At the r²SCAN level, monoclinic NbSn13 (Pm) shows a volume of 27.2 Å³ per atom. At the GGA-PBEsol level, tetragonal GaAlP2 (P-4m2) shows a volume of 20.3 Å³ per atom. At the r²SCAN level, rhombohedral Na2Sr(CO3)2 (R-3) shows a volume of 12.8 Å³ per atom. At the r²SCAN level, rhombohedral W3Re2 (R-3m) shows a volume of 15.5 Å³ per atom. At the r2SCAN+rVV10 level, monoclinic LiCuO2 (C2/m) shows a volume of 9.1 Å³ per atom. At the GGA-PBEsol level, tetragonal GaAl3P2As2 (P-4m2) shows a volume of 21.6 Å³ per atom. According to r²SCAN, α-NbO2 (I41/a) has a volume of 11.8 Å³ per atom. When it is measured, the volume is 11.69 Å³/atom (diffraction). According to GGA-PBE, defect chalcopyrite CdGa2Te4 (I-4) has a volume of 33.5 Å³ per atom. Experiment gives it a volume of 31.32 Å³/atom (diffraction). At the r2SCAN+D4 level, LuOAt (Pmmn) shows a volume of 26.8 Å³ per atom. At the r2SCAN+rVV10 level, monoclinic In4Te3SeCl4 (Pm) shows a volume of 31.6 Å³ per atom. According to GGA-PBEsol, otavite (CdCO3) (R-3c) (at 3 GPa) has a volume of 11.2 Å³ per atom. In the lab, CdCO3 (R-3c) at ambient pressure shows a volume of 11.39 Å³/atom (diffraction). According to GGA-PBE, rocksalt MgS has a volume of 17.9 Å³ per atom. In experiments on it, the volume is 17.61 Å³/atom (diffraction). At the r²SCAN level, cubic LiNi2Si (Fm-3m) shows a volume of 10.4 Å³ per atom. At the HSE level, clinopyroxene CaZnGe2O6 shows a volume of 12.1 Å³ per atom. As measured, CaZnGe2O6 (C2/c) has a volume of 12.01 Å³/atom (298 K, diffraction). According to GGA-PBEsol, CaF2-type CoSi2 (ε_[111] = -3%, uniaxial) has a volume of 12.3 Å³ per atom. Measurements on unstrained CoSi2 (Fm-3m) find a volume of 12.87 Å³/atom (diffraction). According to GGA-PBEsol, hexagonal WC (P-6m2) has a volume of 10.3 Å³ per atom. In the lab, it shows a volume of 10.32 Å³/atom (diffraction).